In experiments on HfS2 (P-3m1), the density is 6.03 g/cm³ (hexagonal, theoretical density). Within r2SCAN meta-GGA, HfS2 (P-3m1) is found to have a crystallographic density Dx of 5.70 g/cc, an energy above the lowest-energy combination of other phases of -96 meV/atom and a cohesive energy Ec of 5.89 eV atom⁻¹. Within DFT (PBEsol), orthorhombic Ag2 Bi1 In1 (Pmmn, No. 59) is found to have a crystallographic density Dx of 9.780 g/cc, a unit-cell parameter a of 3.734 Å, a cell length c of 8.625 Å and a ⟨d⟩ from the Ag site to its 8 NNs of 2.909 Å. monoclinic Ba1 F1 S1 (C2/m, No. 12) was studied in r2SCAN meta-GGA, where its frequency of the lowest Γ-point optical mode (negative values denote imaginary frequencies) equals 72.31 cm⁻¹. hexagonal Cr1 Ga6 Ti11 (P-62m, No. 189) (double counting: fixed, bands: pbesol, kelvin: 300) was studied in PBEsol+DMFT at 300 K with a fixed double counting, where its share of the density of states projected onto magnetic ions at the poorer gap edge in dynamical mean-field theory (0 if there is no gap or a wide band sets it) equals 0.00 %. Within r2SCAN meta-GGA, monoclinic Cu2 Se5 Y2 Zn1 (Cm, No. 8) is found to have a formation energy from the elements of -1.12 eV atom⁻¹. CaMn2O4 (Pbcm) (at 300 K) was studied in r2SCAN+U, where its frequency ω at which the normalized cumulative κL reaches 50% equals 80 cm⁻¹ and its frequency ω at which the normalized cumulative κL reaches 90% equals 362 cm⁻¹. Holes in Ag2Al2Te3Se (C2) was studied in r2SCAN with spin–orbit coupling, where its maximum S²σ/τ at 300 K equals 8.5 ×10¹⁰ W/(m K² s), its maximum S²σ/τ at 600 K equals 23 ×10¹⁰ W/(m K² s) and its maximum S²σ/τ at 900 K equals 33 ×10¹⁰ W/(m K² s). tetragonal Mn7 N2 Pt1 (P4/mmm, No. 123) was studied in r2SCAN meta-GGA, where its calculated band gap including spin-orbit coupling equals 0.00 eV. P vacancy in GaAlP2 (I-42d) was studied in HSE06 hybrid DFT (remark: further charges may be stable), where its (+3/+1) defect level above the top of the valence band equals 0.34 eV, its (+3/+1) defect level below the bottom of the conduction band equals 1.95 eV, its (+1/-1) defect level above the top of the valence band equals 1.47 eV and its (+1/-1) defect level below the bottom of the conduction band equals 0.81 eV. orthorhombic Al1 Fe2 Sc2 (Immm, No. 71) was studied in DFT (PBEsol), where its formation energy from the elements equals -0.28 eV atom⁻¹. Cu2HgSnTe2S2 (C2) was studied in r2SCAN+rVV10, where its net magnetization equals 0.00 Bohr magnetons per atom. Within r2SCAN meta-GGA, tetragonal Ni1 Si1 Ti4 (P4/mcc, No. 124) is found to have an EFG tensor eigenvalue Vzz for Ti of 1.26 ×10²¹ V/m², a ηQ(Ti) of 0.48, an unsigned quadrupole coupling constant (QCC) of Ti of 7.53 MHz, a highest zero-field quadrupole resonance frequency of the Ti nuclei of 1.58 MHz, an EFG tensor eigenvalue Vzz for Ni of -0.99 ×10²¹ V/m² and a ηQ(Ni) of 0.00. Electrons in K2TiHF7 (P21/m) was studied in HSE06 with spin–orbit coupling (remark: The electrons are so heavy that they may hop rather than move in bands, which the calculation assumes), where its thermoelectric power (TEP) at 900 K with doping of 1e+18 per cubic centimetre equals -929 μV/K, its thermoelectric power (TEP) at 900 K with doping of 1e+19 per cubic centimetre equals -731 μV/K, its thermoelectric power (TEP) at 900 K with doping of 1e+20 per cubic centimetre equals -532 μV/K and its thermoelectric power (TEP) at 900 K with doping of 1e+21 per cubic centimetre equals -332 μV/K. MnWO4 (C2/c) was studied in r2SCAN+U+rVV10, where its hole effective mass at 14° from the a* axis equals 3.2 m_e, its hole effective mass along the b axis equals 5.3 m_e and its hole effective mass at 14° from the c axis equals 6.4 m_e. Within r2SCAN+rVV10, tetragonal As2 Ba1 Ge2 (P42mc, No. 105) is found to have a highest phonon frequency ω_max of 278 cm⁻¹, a ⟨ωph⟩ of 147 cm⁻¹, a Debye temperature from the mean lattice vibrational frequency of 282 K, a maximum phonon gap width Δω_max of 15 cm⁻¹, a vibrational zero-point energy of 27.4 meV/atom and a specific heat capacity at constant volume cV (T = 298 K) of 0.274 kJ/(kg K). In experiments on unstrained CuInSe2 (chalcopyrite, I-42d), the band gap is 1.04 eV (single crystal, 300 K, spectroscopic ellipsometry). Within HSE06 hybrid DFT, chalcopyrite copper indium diselenide (I-42d, No. 122) (+3.6% shear strain between [001] and [100]) is found to have a calculated smallest valence-to-conduction band gap at the same k-point of 0.701 eV.